Simulation summary

WRh3Ga2 in P4/mmm by r2SCAN -> unscreened plasma energy of the conduction electrons 4.93 eV, unscreened plasma energy (minimum over polarisation directions) 4.79 eV, lowest bulk plasmon energy 16.32 eV, Q_LSP (−ε′/ε″) at 633 nm 0.10, solar absorptance of an opaque sample 41 %, luminous transmittance of a 10 nm thick film 21 %
Ba₂NbO₆Tb in I4/m, no. 87 by r2SCAN -> maximum polar-mode LO frequency ω_LO 691 cm⁻¹
AsCrOSi in Pmmn, no. 59, spin spiral, turn angle 90° by HSE06 -> magnetization M 0.00 μ_B/atom
Cd₃Mg₂Te₅ in I4̄m2, no. 119 by PBEsol -> calculated minimum direct energy gap 1.252 eV; vs experiment: Cd0.6Mg0.4Te (alloy, F-43m): band gap = 2.35 eV (film, 5 K)
demicheleite-(I) (bismuth thioiodide) by AM05 -> hole effective mass m_h* harmonically averaged over directions 0.946 m_0
AsKRb₂ in P6₃/mmc, no. 194, substitutional Si impurity at the As site (Si_{As}), 1 out of 8 by r2SCAN -> substitutional energy 2.95 eV
epsilon-diindium trisulfide, uniaxial strain ε = +0.75% along [0001] by GLLB-SC -> effective mass of electrons 0.11 m_0
B₄Ge₂Mo₉Tc in Cm, no. 8, spin-restricted by r2SCAN -> ΔE_f -0.31 eV atom⁻¹
cubic La(100) deposited on trigonal Pr₂O₂Se(011̄1) by r2SCAN+rVV10 (remark: this method failed a lab check: work of separation) -> W_sep 1.15 J m-2
Mg₂RuSn in P6₃/mmc, no. 194 by r2SCAN -> N(E_F) with SOC 0.53 per eV per atom
Nb₃O₁₀Sr₂Tl in P4/mmm, no. 123 by r2SCAN shifted to the HSE06 gap -> static refractive index n(0) 2.11, high-frequency dielectric constant ε_∞ 4.45, index of refraction at 589 nm 2.17, Δn(λ → ∞) 0.046, birefringence value (Δn) at λ = 589 nm 0.041, Abbe number V_d 25
KZn4P3 in R-3m, (11-20) surface, 6.0 Å film by r2SCAN+rVV10 -> surface ionisation energy 4.45 eV